DFT results

tetragonal CuAu₁₂Zn₃ [P4/mmm] by r²SCAN => formation energy -0.10 eV per atom
Cu2CdSnTe4 [I-42m], Li on Cd's site, in the growth that favours it most by r2SCAN+rVV10 with HSE06 band edges => formation energy with Fermi level in mid gap 0.10 eV
cubic iron monosilicide [Pm-3m] by LDA => volume 9.9 Å³ per atom
orthorhombic Na₂LiGaSb₂ [Ibam] by HSE => calculated band gap 0.27 eV
SrAlGeF [P4/nmm], (101) surface by r²SCAN => surface energy 0.74 J/m²
rhombohedral Au₃AsS₃ [R3c] by r2SCAN + SOC => undoped Seebeck coefficient (900 K) -920 μV/K
C14H17NO5 [P21] by r2SCAN+rVV10 => field gradient Vzz (N) -3.23 ×10²¹ V/m², field gradient's asymmetry (N) 0.11, quadrupole coupling size (N) 1.60 MHz, highest NQR line (N) 1.24 MHz
rhombohedral K₂Zr(BO₃)₂ [R-3m], Si substitutional on B by r2SCAN with HSE06 band edges (remark: further charges may be stable) => zero phonon line (hole capture at charge -1) 3.03 eV, relaxation energy (hole capture at charge -1) 1.71 eV, mean phonon energy (hole capture at charge -1) 91 meV, lower bound on the Huang Rhys factor (hole capture at charge -1) 18.9, classical barrier to nonradiative capture (hole capture at charge -1) 0.26 eV, emission peak if radiative (hole capture at charge -1) 1.33 eV
tetragonal Ca₂Ni₃IrSn₄ [P-4m2] by r²SCAN => mean Bader charge (Ca) 1.42 e, mean Bader charge (Ni) -0.56 e, mean Bader charge (Ir) -1.23 e, mean Bader charge (Sn) 0.02 e
rhombohedral KErIn₂I₆ [R3] by r2SCAN+rVV10 => volume 44.0 Å³ per atom
orthorhombic La₂PdSi₃ [Fmmm] by r²SCAN => reflectance (450 nm) 43 %, reflectance (550 nm) 45 %, reflectance (633 nm) 47 %, reflectance (650 nm) 48 %
YAP (yttrium orthoaluminate), (100) in-plane biaxial strain of +2% by r²SCAN => volume 10.4 Å³ per atom [experiment: unstrained YAlO3 (P63/mmc): volume = 12.34 Å³/atom (diffraction)]